Calculated properties

DFT-r2SCAN predicts that Zr3Co8Pt [R3m] has a magnetic moment per atom of 0.87 μB per atom.

r²SCAN+rVV10 gives Ba1 N4 Pa1 W1 [P4/nmm, no. 129] a γ (most stable face and termination) of 0.43 J m-2.

r²SCAN+rVV10 predicts that F6 P1 Tl1 [C2/c, no. 15] has a mass density of 5.12 g/cm³, an energy above the lowest-energy combination of other phases of -141 meV/atom and a cohesive energy per atom of 4.11 eV atom⁻¹. In experiments on F6 P1 Tl1 (phase not stated), the density is 4.6 g/cm³ (298 K).

r²SCAN+rVV10 shifted to the HSE06 gap gives Al1 Sc1 Sr2 Te5 [Cmc2_1, no. 36] a calculated absorption onset energy minus bandgap of 0.34 eV, a direct-transition absorption onset at α = 10 × 10⁴ cm⁻¹ of 2.70 eV, a direct optical absorption coefficient α at λ = 589 nm of 2.2 per μm and an ideal solar conversion efficiency of a 0.5 micron thick PV cell without phonon-assisted absorption of 18.4 %.

PBE0 gives topaz-OH (Al2SiO4(OH)2) [Pnma, no. 62] a calculated smallest direct gap of 8.27 eV.

DFT-r2SCAN predicts that O6 Pt1 Sr4 [R-3c, no. 167] has an E_hull of 0.0 meV/atom, a cohesive energy per atom of 5.21 eV atom⁻¹, a mass density of 6.52 g/cm³ and a ΔEf with SOC of -2.496 eV atom⁻¹.

DFT-r2SCAN gives the (110) surface of Gd3AlO6 [Cmc21] a surface ionization potential of 5.11 eV.

DFT-HSE06 gives Ag5 S4 Sb1 [Cc, no. 9] a calculated band gap of 1.51 eV. As measured, Ag5 S4 Sb1 (stephanite, Cmc21) has a band gap of 1.62 eV (powder, diffuse reflectance spectroscopy).